{"formula": "HfTiN2", "sg": "P4/mmm", "case": "(110) surface, 4.4 Å film", "xc": "PBE", "DOS near EF (about ±0.2 eV) [states/eV per atom]": 0.529}
{"formula": "cubic Laves phase HfMo₂", "xc": "TPSS", "DOS near EF (about ±0.2 eV) [states/eV per atom]": 0.519}
{"formula": "Ti₂RuAl", "sg": "P4/mmm", "case": "on the lattice of Ti2RuCu", "xc": "PBE", "DOS near EF (about ±0.2 eV) [states/eV per atom]": 0.922, "average Fermi velocity [10⁵ m/s]": 2.244}
{"formula": "AuTa", "sg": "P4/mmm", "xc": "PBE+SOC", "DOS near EF (about ±0.2 eV) [states/eV per atom]": 0.695, "average Fermi velocity [10⁵ m/s]": 6.025}
{"formula": "WMoIrCu", "sg": "Pmm2", "xc": "r2SCAN", "DOS near EF (about ±0.2 eV) [states/eV per atom]": 0.628, "average Fermi velocity [10⁵ m/s]": 4.311, "Hill-averaged shear modulus GH [GPa]": 111.4, "Young's modulus E in the Hill approximation [GPa]": 296.3, "direction-averaged Drude plasma frequency [eV]": 5.092, "direction-averaged ρλ [10⁻¹⁶ Ω m²]": 9.465}
{"formula": "CoTe", "sg": "P6₃/mmc", "case": "on the lattice of RhTe", "xc": "r2SCAN", "DOS near EF (about ±0.2 eV) [states/eV per atom]": 0.634, "average Fermi velocity [10⁵ m/s]": 4.366, "spin polarization ratio near the Fermi energy [%]": -5.84, "highest spin moment of any atom [μB]": 1.497}
{"formula": "Ge₂InGaTe₅", "sg": "P3m1", "xc": "LDA", "DOS near EF (about ±0.2 eV) [states/eV per atom]": 0.338}
{"formula": "NaZnSb", "sg": "P4/nmm", "case": "at 3 GPa", "xc": "PBEsol", "DOS near EF (about ±0.2 eV) [states/eV per atom]": 0.087, "direction-averaged Drude plasma frequency [eV]": 1.718, "ωp (basal plane) [eV]": 2.066, "c-axis Drude plasma frequency [eV]": 0.563, "direction-averaged ρλ [10⁻¹⁶ Ω m²]": 90.16, "ρλ figure of merit for basal-plane transport [10⁻¹⁶ Ω m²]": 64.96}
{"formula": "NbVC", "sg": "P3m1", "xc": "revPBE", "DOS near EF (about ±0.2 eV) [states/eV per atom]": 0.555, "average Fermi velocity [10⁵ m/s]": 2.346}
{"formula": "Hf2TaWN2", "sg": "P4mm", "xc": "revPBE", "DOS near EF (about ±0.2 eV) [states/eV per atom]": 0.843}
{"formula": "Li₃Zn₂", "sg": "R-3m", "xc": "PBEsol", "DOS near EF (about ±0.2 eV) [states/eV per atom]": 0.343, "direction-averaged Drude plasma frequency [eV]": 6.471, "ωp (basal plane) [eV]": 7.200, "c-axis Drude plasma frequency [eV]": 4.684, "direction-averaged ρλ [10⁻¹⁶ Ω m²]": 10.20, "ρλ figure of merit for basal-plane transport [10⁻¹⁶ Ω m²]": 8.741}
{"formula": "rock salt TiN", "sg": "Fm-3m", "case": "at 10 GPa", "xc": "WC", "DOS near EF (about ±0.2 eV) [states/eV per atom]": 0.389, "average Fermi velocity [10⁵ m/s]": 7.513}
{"formula": "CaCuAlSb2", "sg": "P3m1", "xc": "PBE", "DOS near EF (about ±0.2 eV) [states/eV per atom]": 0.099}
{"formula": "δ′-NbN", "sg": "P6₃/mmc", "xc": "PBEsol", "DOS near EF (about ±0.2 eV) [states/eV per atom]": 0.200, "average Fermi velocity [10⁵ m/s]": 4.780, "Hill-averaged shear modulus GH [GPa]": 211.5, "Young's modulus E in the Hill approximation [GPa]": 526.3, "elastic stiffness c11 [GPa]": 620.3, "elastic stiffness c12 [GPa]": 227.9, "measured": "NbN (hexagonal epsilon, P63/mmc): Young's modulus = 510 GPa (ceramic, 300 K, ultrasonic measurements); NbN (hexagonal epsilon-NbN, P63/mmc): shear modulus = 200.5 GPa (ceramic, 300 K, ultrasonic interferometry)"}
{"formula": "HfZrNb₂N₄", "sg": "P-6m2", "case": "on the lattice of HfTaNb2N4", "xc": "PBEsol", "DOS near EF (about ±0.2 eV) [states/eV per atom]": 0.332}
{"formula": "TiAl", "sg": "P-6m2", "xc": "PBEsol", "DOS near EF (about ±0.2 eV) [states/eV per atom]": 1.248, "average Fermi velocity [10⁵ m/s]": 2.948, "direction-averaged Drude plasma frequency [eV]": 4.696, "ωp (basal plane) [eV]": 5.140, "c-axis Drude plasma frequency [eV]": 3.650, "direction-averaged ρλ [10⁻¹⁶ Ω m²]": 7.614}
{"formula": "ZrHf₂C₃", "sg": "P-3m1", "case": "on the lattice of ZrTa2C3", "xc": "PBEsol", "DOS near EF (about ±0.2 eV) [states/eV per atom]": 0.138}
{"formula": "WRuSi", "sg": "F-43m", "xc": "r2SCAN", "remark": "doubtful", "DOS near EF (about ±0.2 eV) [states/eV per atom]": 0.055}
{"formula": "rhombohedral Sb", "sg": "R-3m", "case": "at 2 GPa", "xc": "PBE+D3(BJ)", "remark": "doubtful", "DOS near EF (about ±0.2 eV) [states/eV per atom]": 0.109}
{"formula": "NbZr3N4", "sg": "P-6m2", "xc": "r2SCAN", "DOS near EF (about ±0.2 eV) [states/eV per atom]": 0.378}
{"formula": "rock salt NbC", "sg": "Fm-3m", "case": "+3% biaxial strain in the (001) plane", "xc": "r2SCAN", "DOS near EF (about ±0.2 eV) [states/eV per atom]": 0.377, "average Fermi velocity [10⁵ m/s]": 8.049, "direction-averaged Drude plasma frequency [eV]": 7.396, "ωp (basal plane) [eV]": 7.298, "c-axis Drude plasma frequency [eV]": 7.589, "direction-averaged ρλ [10⁻¹⁶ Ω m²]": 7.342}
{"formula": "fluorite-type LaH2", "sg": "Fm-3m", "xc": "PBE", "DOS near EF (about ±0.2 eV) [states/eV per atom]": 0.324, "average Fermi velocity [10⁵ m/s]": 5.014, "direction-averaged Drude plasma frequency [eV]": 3.921, "direction-averaged ρλ [10⁻¹⁶ Ω m²]": 17.25, "measured": "LaH2 (Fm-3m): plasma energy = 3.88 eV (film, ellipsometry)"}
{"formula": "bcc Ta", "case": "+3% biaxial strain in the (001) plane", "xc": "PBE", "DOS near EF (about ±0.2 eV) [states/eV per atom]": 1.438, "average Fermi velocity [10⁵ m/s]": 5.375, "direction-averaged Drude plasma frequency [eV]": 8.366, "ωp (basal plane) [eV]": 8.073, "c-axis Drude plasma frequency [eV]": 8.922, "direction-averaged ρλ [10⁻¹⁶ Ω m²]": 4.448, "measured": "unstrained Ta (Im-3m): plasma energy = 7.2 eV (295 K, Drude fit), plasma energy = 6.2 eV"}
{"formula": "VNbCB", "sg": "P3m1", "xc": "PBE", "DOS near EF (about ±0.2 eV) [states/eV per atom]": 0.455, "average Fermi velocity [10⁵ m/s]": 5.312}
{"formula": "ZrVN", "sg": "P4/nmm", "xc": "r2SCAN", "DOS near EF (about ±0.2 eV) [states/eV per atom]": 0.384, "Hill-averaged shear modulus GH [GPa]": 146.4, "Young's modulus E in the Hill approximation [GPa]": 363.0, "elastic stiffness c11 [GPa]": 405.4, "elastic stiffness c12 [GPa]": 159.0, "elastic stiffness c13 [GPa]": 129.5}
{"formula": "α-Sn", "xc": "PW91+SOC", "DOS near EF (about ±0.2 eV) [states/eV per atom]": 0.069}
{"formula": "L12 Pt₃In", "sg": "Pm-3m", "case": "-1.5% biaxial strain in the (001) plane, other dimensions held", "xc": "vdW-DF-C09", "DOS near EF (about ±0.2 eV) [states/eV per atom]": 0.722, "average Fermi velocity [10⁵ m/s]": 4.068, "energy difference ΔE with respect to the unstrained lattice [meV/atom]": 11.62, "half-trace of the in-plane stress tensor (compression negative) [GPa]": -8.160}
{"formula": "rock salt ScBi", "sg": "Fm-3m", "xc": "PBE", "DOS near EF (about ±0.2 eV) [states/eV per atom]": 0.197, "average Fermi velocity [10⁵ m/s]": 6.074, "Hill-averaged shear modulus GH [GPa]": 31.18, "Young's modulus E in the Hill approximation [GPa]": 79.55, "elastic stiffness c11 [GPa]": 133.3, "elastic stiffness c12 [GPa]": 21.95}
{"formula": "Nb", "sg": "Im-3m", "xc": "WC", "DOS near EF (about ±0.2 eV) [states/eV per atom]": 1.499, "average Fermi velocity [10⁵ m/s]": 5.683, "direction-averaged Drude plasma frequency [eV]": 9.386, "direction-averaged ρλ [10⁻¹⁶ Ω m²]": 3.850, "measured": "plasma energy = 7.91 eV (from infrared Drude fit, optical), product of resistivity and mean free path = 3.7 10⁻¹⁶ Ω m² (the empirical constant of Goodman and Kuhn)"}
{"formula": "Ti2Te2P", "case": "sheet", "xc": "r2SCAN+D3(BJ)", "DOS near EF (about ±0.2 eV) [states/eV per atom]": 0.401}
{"formula": "Nb3Ag", "sg": "Cmmm", "case": "on the lattice of Mo3Ag", "xc": "r2SCAN", "DOS near EF (about ±0.2 eV) [states/eV per atom]": 0.656, "average Fermi velocity [10⁵ m/s]": 4.978, "direction-averaged Drude plasma frequency [eV]": 6.282, "direction-averaged ρλ [10⁻¹⁶ Ω m²]": 8.468}
{"formula": "Pd₂Si", "sg": "Fm-3m", "xc": "r2SCAN", "DOS near EF (about ±0.2 eV) [states/eV per atom]": 0.476, "average Fermi velocity [10⁵ m/s]": 6.829}